* LiCoCl3 in P21/m: r²SCAN+U+rVV10 atomic volume 22.4 A^3/atom
* CoPtAs in F-43m, cubic: DFT (r2SCAN) atomic volume 15.3 A^3/atom
* Mg₈Ir₂Ag in C2/m, monoclinic: DFT (r2SCAN) atomic volume 18.3 A^3/atom
* BaMg2Si2O7 in C2/c, -1% uniaxial strain along [100]: DFT (r2SCAN) atomic volume 13.1 A^3/atom [experimental value: unstrained BaMg2Si2O7 (C2/c): volume = 13.19 Å³/atom (diffraction)]